Calculated properties

Calculations on La₂CuFeO₆ (I4/m) with r2SCAN+U yield a maximum atomic magnetic moment μ_max of 3.74 μ_B, a saturation magnetization of 0.30 T and a magnetic energy difference ΔE = E_other − E_FM (lowest-energy other order) of 119 meV per magnetic atom.
With r2SCAN+rVV10, we obtain for Rb₂MnOsH₆ (P-3m1) a maximum atomic magnetic moment μ_max of 3.88 μ_B, a saturation magnetization of 0.00 T and a magnetic energy difference ΔE = E_other − E_FM (lowest-energy other order) of -1 meV per magnetic atom.
With DFT-r2SCAN, we obtain for EuB₂O₃F₂ (Pnma) a maximum atomic magnetic moment μ_max of 6.82 μ_B, a saturation magnetization of 1.04 T and a magnetic energy difference ΔE = E_other − E_FM (lowest-energy other order) of 1 meV per magnetic atom.
With r2SCAN+U, we obtain for LaNd₃Fe₄O₁₂ (Pm) (remark: 4f moments left out) a maximum atomic magnetic moment μ_max of 3.93 μ_B, a saturation magnetization of 0.00 T and a magnetic energy difference ΔE = E_other − E_FM (lowest-energy other order) of -230 meV per magnetic atom.
Calculations on Gd₆N₃Cl₄F₅ (P-4m2) with DFT-r2SCAN yield a maximum atomic magnetic moment μ_max of 6.86 μ_B, a saturation magnetization of 0.00 T and a magnetic energy difference ΔE = E_other − E_FM (lowest-energy other order) of -2 meV per magnetic atom.
With DFT-r2SCAN, we obtain for CoFeO2(OH)2 (P-1) a maximum atomic magnetic moment μ_max of 3.84 μ_B, a saturation magnetization of 0.00 T and a magnetic energy difference ΔE = E_other − E_FM (lowest-energy other order) of -11 meV per magnetic atom.
Calculations on PrFeB₄ (Pbam) with DFT-r2SCAN (remark: 4f moments left out) yield a maximum atomic magnetic moment μ_max of 2.21 μ_B, a saturation magnetization of 0.36 T, an absolute value of the spin polarization at E_F of 25 % and a magnetic energy difference ΔE = E_other − E_FM (lowest-energy other order) of 7.9 meV per magnetic atom.
Calculations on LaCoSi (P4/nmm) with DFT-r2SCAN yield a maximum atomic magnetic moment μ_max of 0.84 μ_B, a saturation magnetization of 0.00 T, an absolute value of the spin polarization at E_F of 0.0 % and a magnetic energy difference ΔE = E_other − E_FM (lowest-energy other order) of -4 meV per magnetic atom.
When UO2 (Fm-3m) is measured, the ordered moment is 1.82 μB (for U, neutron diffraction). Calculations on UO2 (Cmc21) with r2SCAN+U (remark: the magnetic order is undecided) yield a maximum atomic magnetic moment μ_max of 1.67 μ_B, a saturation magnetization of 0.56 T and a magnetic energy difference ΔE = E_other − E_FM (lowest-energy other order) of 1 meV per magnetic atom.
Calculations on KPtF₆ (potassium hexafluoroplatinate(V)) (R-3) with DFT-r2SCAN (remark: the magnetic order is undecided) yield a maximum atomic magnetic moment μ_max of 0.36 μ_B, a saturation magnetization of 0.10 T, an absolute value of the spin polarization at E_F of 100 % and a magnetic energy difference ΔE = E_other − E_FM (lowest-energy other order) of 2 meV per magnetic atom.
When Cs2CoCl4 (Pnma) is measured, the ordered moment is 1.7 μB (orthorhombic Pnma, single crystal, for Co, 0.08 K, single-crystal neutron diffraction). Calculations on Cs2CoCl4 (Pnma) with DFT-r2SCAN yield a maximum atomic magnetic moment μ_max of 2.48 μ_B, a saturation magnetization of 0.00 T and a magnetic energy difference ΔE = E_other − E_FM (lowest-energy other order) of -0.9 meV per magnetic atom.
Calculations on Fe₂SiO₅ (I4₁/amd) with r2SCAN+U yield a maximum atomic magnetic moment μ_max of 4.02 μ_B, a saturation magnetization of 0.00 T and a magnetic energy difference ΔE = E_other − E_FM (lowest-energy other order) of -79 meV per magnetic atom.
Calculations on BaEu₂PtO₅ (P4/mbm) with DFT-r2SCAN yield a maximum atomic magnetic moment μ_max of 6.08 μ_B, a saturation magnetization of 1.06 T, an absolute value of the spin polarization at E_F of 100 % and a magnetic energy difference ΔE = E_other − E_FM (lowest-energy other order) of 11 meV per magnetic atom.
With DFT-r2SCAN, we obtain for LiV₂Os (Fm-3m) a maximum atomic magnetic moment μ_max of 1.33 μ_B, a saturation magnetization of 0.00 T, an absolute value of the spin polarization at E_F of 0.0 % and a magnetic energy difference ΔE = E_other − E_FM (lowest-energy other order) of -21.1 meV per magnetic atom.
Calculations on CeRuSi (P4/nmm) with DFT-PBE yield a maximum atomic magnetic moment μ_max of 0.53 μ_B, a saturation magnetization of 0.00 T, an absolute value of the spin polarization at E_F of 0.0 % and a magnetic energy difference ΔE = E_other − E_FM (lowest-energy other order) of -4 meV per magnetic atom.
With r2SCAN+U, we obtain for MnSnO₃ (manganese metastannate) (R3c) a maximum atomic magnetic moment μ_max of 4.18 μ_B, a saturation magnetization of 0.00 T and a magnetic energy difference ΔE = E_other − E_FM (lowest-energy other order) of -17 meV per magnetic atom.
Calculations on Na₃MnF₆ (trisodium hexafluoromanganate) (P-1) with r2SCAN+U (remark: the magnetic order is undecided) yield a maximum atomic magnetic moment μ_max of 3.30 μ_B, a saturation magnetization of 0.38 T and a magnetic energy difference ΔE = E_other − E_FM (lowest-energy other order) of 0.0 meV per magnetic atom.
Calculations on LiMn₃CrTe₅ (C2/m) with DFT-r2SCAN yield a maximum atomic magnetic moment μ_max of 4.42 μ_B, a saturation magnetization of 0.39 T, an absolute value of the spin polarization at E_F of 100 % and a magnetic energy difference ΔE = E_other − E_FM (lowest-energy other order) of -21 meV per magnetic atom.
Experiment gives Cs2MnCl4 (I4/mmm) an ordered moment of 4.9 μB (α (low-temperature, K2NiF4 type), for Mn, 4.2 K, neutron diffraction). With r2SCAN+U+rVV10, we obtain for Cs2MnCl4 (I4/mmm) a maximum atomic magnetic moment μ_max of 4.47 μ_B, a saturation magnetization of 0.00 T and a magnetic energy difference ΔE = E_other − E_FM (lowest-energy other order) of -27 meV per magnetic atom.
With DFT-PBE, we obtain for Fe₆Co₇ (R-3m) a maximum atomic magnetic moment μ_max of 2.86 μ_B, a saturation magnetization of 2.12 T, an absolute value of the spin polarization at E_F of 74 % and a magnetic energy difference ΔE = E_other − E_FM (lowest-energy other order) of 78 meV per magnetic atom.
With DFT-r2SCAN, we obtain for Zr2BiTe (P-6m2) a maximum atomic magnetic moment μ_max of 0.16 μ_B, a saturation magnetization of 0.08 T, an absolute value of the spin polarization at E_F of 70 % and a magnetic energy difference ΔE = E_other − E_FM (lowest-energy other order) of 6 meV per magnetic atom.
Calculations on MnGeO₄ (Cmmm) with r2SCAN+U yield a maximum atomic magnetic moment μ_max of 2.57 μ_B, a saturation magnetization of 0.00 T and a magnetic energy difference ΔE = E_other − E_FM (lowest-energy other order) of -7 meV per magnetic atom.
With DFT-r2SCAN, we obtain for MnNi6CuH (F-43m) a maximum atomic magnetic moment μ_max of 3.61 μ_B, a saturation magnetization of 0.88 T, an absolute value of the spin polarization at E_F of 58 % and a magnetic energy difference ΔE = E_other − E_FM (lowest-energy other order) of 38.4 meV per magnetic atom.
With r2SCAN+rVV10, we obtain for Eu8Cl15F (P21/m) (remark: the magnetic order is undecided) a maximum atomic magnetic moment μ_max of 6.88 μ_B and a saturation magnetization of 1.15 T.
With DFT-r2SCAN, we obtain for Sr₂MgIrO₆ (C2/m) a maximum atomic magnetic moment μ_max of 1.12 μ_B, a saturation magnetization of 0.00 T and a magnetic energy difference ΔE = E_other − E_FM (lowest-energy other order) of -79 meV per magnetic atom.
With r2SCAN+U+rVV10, we obtain for Cr₃O₂Cl₂ (C2/m) (remark: the magnetic order is undecided) a maximum atomic magnetic moment μ_max of 3.06 μ_B, a saturation magnetization of 0.43 T and a magnetic energy difference ΔE = E_other − E_FM (lowest-energy other order) of -154 meV per magnetic atom.
With DFT-r2SCAN, we obtain for Th₂Mn₂Co₁₅ (R-3m) a maximum atomic magnetic moment μ_max of 3.48 μ_B, a saturation magnetization of 1.40 T and an absolute value of the spin polarization at E_F of 51 %.
Calculations on K₄CrAgAs₃ (P2₁/m) with DFT-r2SCAN yield a maximum atomic magnetic moment μ_max of 3.32 μ_B, a saturation magnetization of 0.00 T and a magnetic energy difference ΔE = E_other − E_FM (lowest-energy other order) of -149 meV per magnetic atom.
Calculations on Sr2MnPoO6 (P21/c) with r2SCAN+U yield a maximum atomic magnetic moment μ_max of 2.79 μ_B, a saturation magnetization of 0.00 T and a magnetic energy difference ΔE = E_other − E_FM (lowest-energy other order) of -20 meV per magnetic atom.
Calculations on Rb₂CuTi₂F₁₂ (P2₁) with r2SCAN+U yield a maximum atomic magnetic moment μ_max of 0.72 μ_B, a saturation magnetization of 0.00 T and a magnetic energy difference ΔE = E_other − E_FM (lowest-energy other order) of -107 meV per magnetic atom.
With DFT-r2SCAN, we obtain for TlBiCu₂O₄ (Imm2) a maximum atomic magnetic moment μ_max of 0.55 μ_B, a saturation magnetization of 0.00 T and a magnetic energy difference ΔE = E_other − E_FM (lowest-energy other order) of -71 meV per magnetic atom.
Experiment gives K2V3O8 (P4bm) an ordered moment of 0.72 μB (single crystal, for V, 1.6 K, single-crystal neutron diffraction). With r2SCAN+U, we obtain for K2V3O8 (P4bm) (remark: the magnetic order is undecided) a maximum atomic magnetic moment μ_max of 0.66 μ_B, a saturation magnetization of 0.06 T and a magnetic energy difference ΔE = E_other − E_FM (lowest-energy other order) of 0.0 meV per magnetic atom.